{"compound": "SrHgSn", "space_group": "P63mc", "method": "r²SCAN", "mean atomic volume [Å3/atom]": 29.3}
{"compound": "orthorhombic Li2Ge4O9", "space_group": "Pca21", "method": "r²SCAN", "mean atomic volume [Å3/atom]": 11.4, "experimental value": "volume 11.36 Å³/atom (150 K, diffraction)"}
{"compound": "tetragonal Y2Os5P2", "space_group": "P4/mmm", "method": "PBEsol", "mean atomic volume [Å3/atom]": 15.8}
{"compound": "triclinic SnSi5C6", "space_group": "P1", "method": "HSE06", "mean atomic volume [Å3/atom]": 11.5}
{"compound": "ScHf2In3", "space_group": "P4/mmm", "method": "r²SCAN", "mean atomic volume [Å3/atom]": 21.6}
{"compound": "orthorhombic lithium borohydride monoammoniate (Li(NH3)BH4)", "space_group": "Pnma", "method": "r2SCAN+rVV10", "mean atomic volume [Å3/atom]": 8.7}
{"compound": "tetragonal EuAgSn3", "space_group": "I4mm", "method": "r²SCAN", "mean atomic volume [Å3/atom]": 27.6}
{"compound": "tetragonal AgIr7", "space_group": "P4/mmm", "system": "-1.5% (110) biaxial strain", "method": "BLYP", "mean atomic volume [Å3/atom]": 15.5}
{"compound": "trigonal HfZr3As4", "space_group": "P3m1", "method": "r²SCAN", "mean atomic volume [Å3/atom]": 20.3}
{"compound": "trigonal LaZnSb", "space_group": "P3m1", "method": "r2SCAN+rVV10", "mean atomic volume [Å3/atom]": 26.2}
{"compound": "hexagonal Y3Mg3AgAu2", "space_group": "P-62m", "method": "r²SCAN", "mean atomic volume [Å3/atom]": 22.9}
{"compound": "SrCaCoF6", "space_group": "P-31c", "method": "r2SCAN+U", "mean atomic volume [Å3/atom]": 15.5}
{"compound": "BiZr2O2", "space_group": "I4/mmm", "method": "r²SCAN", "mean atomic volume [Å3/atom]": 16.3}
{"compound": "orthorhombic Pt5Al3", "space_group": "Cmmm", "method": "r²SCAN", "mean atomic volume [Å3/atom]": 14.6}
{"compound": "MgPd7Te2", "space_group": "I4/mmm", "method": "r²SCAN", "mean atomic volume [Å3/atom]": 17.9}
{"compound": "orthorhombic TaCoPtAl5", "space_group": "Pmm2", "method": "EAM (force field)", "remark": "doubtful: it relaxed to a cell whose proportions differ from the given one's by over 8%", "mean atomic volume [Å3/atom]": 15.5}
{"compound": "orthorhombic Cs2HfSe3", "space_group": "Cmcm", "method": "r2SCAN+rVV10", "mean atomic volume [Å3/atom]": 36.4}
{"compound": "α-zinc pyrovanadate", "method": "r2SCAN+rVV10", "mean atomic volume [Å3/atom]": 12.8, "experimental value": "Zn2V2O7 (C2/m): volume 12.71 Å³/atom (diffraction)"}
{"compound": "monoclinic (HCl)(HI)", "space_group": "Cm", "method": "r2SCAN+rVV10", "mean atomic volume [Å3/atom]": 23.9}
{"compound": "trigonal MgCd2P2", "space_group": "P-3m1", "method": "r²SCAN", "mean atomic volume [Å3/atom]": 20.6}
{"compound": "monoclinic BaCaTe2", "space_group": "C2/m", "method": "r2SCAN+rVV10", "mean atomic volume [Å3/atom]": 37.5}
{"compound": "Mn4Co8Zn3In", "space_group": "Pm-3m", "method": "PBEsol", "mean atomic volume [Å3/atom]": 11.4}
{"compound": "rhombohedral KSb2O4H2Te2", "space_group": "R-3", "method": "r²SCAN", "mean atomic volume [Å3/atom]": 19.2}
{"compound": "Rb3Sc3PaTe8", "space_group": "R-3m", "method": "r2SCAN+rVV10", "mean atomic volume [Å3/atom]": 36.2}
{"compound": "Sr5V3O13", "space_group": "P63/m", "method": "r²SCAN", "mean atomic volume [Å3/atom]": 15.5}
{"compound": "monoclinic yttrium niobate (YNbO4)", "space_group": "C2/m", "method": "r²SCAN", "mean atomic volume [Å3/atom]": 15.3, "experimental value": "YNbO4 (C2/c): volume 12.36 Å³/atom (diffraction)"}
{"compound": "BaAgSb0.767P0.233", "space_group": "P63/mmc", "system": "chemically disordered alloy", "method": "r2SCAN+rVV10", "mean atomic volume [Å3/atom]": 29.9}
{"compound": "tetragonal Rh2AuGa2", "space_group": "P4/mbm", "method": "r²SCAN", "mean atomic volume [Å3/atom]": 14.8}
{"compound": "KNbO3", "space_group": "P4mm", "method": "WC", "mean atomic volume [Å3/atom]": 12.8, "experimental value": "volume 12.98 Å³/atom (diffraction)"}
{"compound": "monoclinic magnesium hydrogen selenite (Mg(HSeO3)2)", "space_group": "P21/c", "method": "r²SCAN", "mean atomic volume [Å3/atom]": 12.1}
{"compound": "orthorhombic Co5Ni6Pt", "space_group": "Cmmm", "method": "r²SCAN", "mean atomic volume [Å3/atom]": 11.1}
{"compound": "Rb3Cu2PdCl9", "space_group": "P-3m1", "method": "r²SCAN", "mean atomic volume [Å3/atom]": 23.3}